When Ba2Sc2O5 [P4/mmm] (at p = 6 GPa) is calculated with DFT (PBEsol) (remark: without LO-TO splitting), the highest zone-center phonon frequency is 781 cm⁻¹. We ran r2SCAN+U on FeClO2 [P2/c] and found that its electron density of states mass is 3.4 m_e, its effective density of conduction states at 300 K is 1.6e+20 per cm³, its distance to the next conduction band of its spin is 0.01 eV, its hole mass is 1.2 m_e, its hole density of states mass is 1.5 m_e and its effective density of valence states at 300 K is 4.7e+19 per cm³. We ran r2SCAN with HSE06's shift on amorphous Ta0.9Si0.1O2.45 (remark: a learned potential made the glass) and found that its calculated Tauc gap is 4.754 eV and its refractive index at 633 nm is 2.048. When BaCeCuSe2S [Cmcm] is calculated with r2SCAN+rVV10 shifted to the HSE06 gap, the refractive index at 589 nm (along a) is 2.46, the refractive index at 589 nm (along b) is 2.38 and the refractive index at 589 nm (along c) is 2.46. When Nb5ZnGa3 [P6_3/mcm] is calculated with r2SCAN meta-GGA, the volume is 16.4 Å³ per atom. We ran HSE06 hybrid DFT on C12H10O4 [P-1] and found that its calculated band gap is 3.06 eV. When CeTiO3Br [C2/m] is calculated with r2SCAN+U shifted to the HSE06 gap, the calculated onset above band gap is 0.05 eV, the onset of direct absorption at 10 per μm is 5.59 eV, the direct absorption at 589 nm is 0.00 per μm and the efficiency of an ideal solar cell 0.5 μm thick by direct absorption is 6.7 %. When ZrAg5 [C2/m] is calculated with r2SCAN meta-GGA (remark: metallic, and in good metals electrons carry most of the heat), the bulk over shear modulus is 3.37, the longitudinal sound speed is 3.91 km/s, the transverse sound speed is 1.80 km/s, the mean sound speed is 2.03 km/s, the Debye temperature is 231 K and the minimum lattice thermal conductivity is 0.61 W/(m K). When MnSc2Se2S2 [Cm] is calculated with r2SCAN meta-GGA, the rms displacement along one axis at 298 K (Mn) is 0.112 Å, the rms displacement along one axis at 298 K (Sc) is 0.089 Å, the rms displacement along one axis at 298 K (Se) is 0.086 Å and the rms displacement along one axis at 298 K (S) is 0.088 Å. We ran r2SCAN meta-GGA on NdPdGe2 [Cmcm] and found that its formation energy is -0.83 eV per atom. When Sc4TiN5 [C2/m] (spin-orbit: if heavy) is calculated with r2SCAN meta-GGA, the logarithmic mean energy of the phonons that couple in r2SCAN, with any correction for spin-orbit coupling is 42.6 meV and the product of λ and the phonons' mean square energy in r2SCAN, with any correction for spin-orbit coupling is 704 meV². When KSbO2 [C2/c] is calculated with r2SCAN meta-GGA, the electron Frohlich coupling is 2.51, the electron polaron binding is 121 meV, the electron polaron mass is 1.1 m_e, the hole Frohlich coupling is 5.65 and the mean longitudinal polar phonon is 46 meV. When CdZnO2 [P3m1] is calculated with r2SCAN meta-GGA, the net magnetic moment is 0.00 μB per atom. When Co3Ga2SnGe [C2/c] (spin-paired calculation) is calculated with r2SCAN meta-GGA, the lattice constant a is 5.802 Å, the lattice constant b is 11.66 Å, the lattice constant c is 5.731 Å, the density is 8.697 g/cm³ and the mean distance to the nearest neighbour is 2.412 Å. We ran r2SCAN with HSE06 band edges on a vacancy on the zirconium sublattice in BZO [I4/mcm] and found that its unpaired electrons (charge +3) is 1, its unpaired electrons (charge +2) is 0.00, its unpaired electrons (charge +1) is 1, its unpaired electrons (charge 0) is 0.00 and its unpaired electrons (charge -4) is 0.00. When K3NaPu2O6 [C2/c] is calculated with r2SCAN meta-GGA, the mean electron effective mass is 9.00 electron masses. When Ag2GeTe2S [Cmc21] is calculated with DFT (PBEsol), the volume is 27.0 Å³ per atom. When BaSr5Ni2O8 [C2] is calculated with PET-OMat-S (machine-learned potential), the shear modulus (Hill average) is 39.12 GPa, the Young's modulus (Hill average) is 101.0 GPa, the highest zone-centre vibration of the computed cell is 598.4 cm⁻¹, the energy of mixing from Ba3NiO4 and Sr3NiO4 in the R-3c structure is 11.64 meV/atom, the Poisson's ratio (Hill average) is 0.291 and the longitudinal speed of sound in a polycrystal is 5.080 km/s. When CaY2Mg [P4mm] is calculated with r2SCAN meta-GGA, the reflectance (450 nm) is 55 %, the reflectance (550 nm) is 58 %, the reflectance (633 nm) is 54 % and the reflectance (650 nm) is 55 %. When a film of amorphous Al0.5Ge0.5O1.27N0.32 on GaN is calculated with r2SCAN with hybrid band edges (remark: a learned potential made the glass), the hole barrier is 1.107 eV. We ran r2SCAN meta-GGA on a (10-1) slab of SrCa(O2)2 [C2] (terminated by 2 O, with SrCa beneath, from the bulk band edges) and found that its surface electron affinity is 1.25 eV. We ran r2SCAN meta-GGA on Zr4TiRh5 [P4/mmm] and found that its absorption of a small sphere in water (400 to 700 nm) is 15 μm²/μm³ and its absorption of a small sphere in water (700 to 1350 nm) is 6.2 μm²/μm³. We ran Boltzmann equation in the hybrid HSE06 on HfSiO4 [I41/amd] (temperature: 300, grain: 20) and found that its mean lattice thermal conductivity at 300 K by the Boltzmann equation in HSE06 is 19.95 W/(m K), its lattice thermal conductivity in its worst direction at 300 K by the Boltzmann equation in HSE06 is 18.81 W/(m K), its ratio of the best direction's lattice thermal conductivity to the worst's at 300 K by the Boltzmann equation in HSE06 is 1.18, its mean width of the phonons, as a share of their frequency, at 300 K by the Boltzmann equation in HSE06 is 1.00 % and its mean lattice thermal conductivity in HSE06 at 300 K in grains of 20 nm is 6 W/(m K). Experiment gives HfSiO4 (I41/amd) a thermal conductivity of 13.3 W/(m K) (polycrystal, 97.6% dense, 303 K, laser flash and hot disk). When Ag2BeGeSe4 [I-42m] is calculated with r2SCAN+rVV10, the bulk modulus is 62 GPa.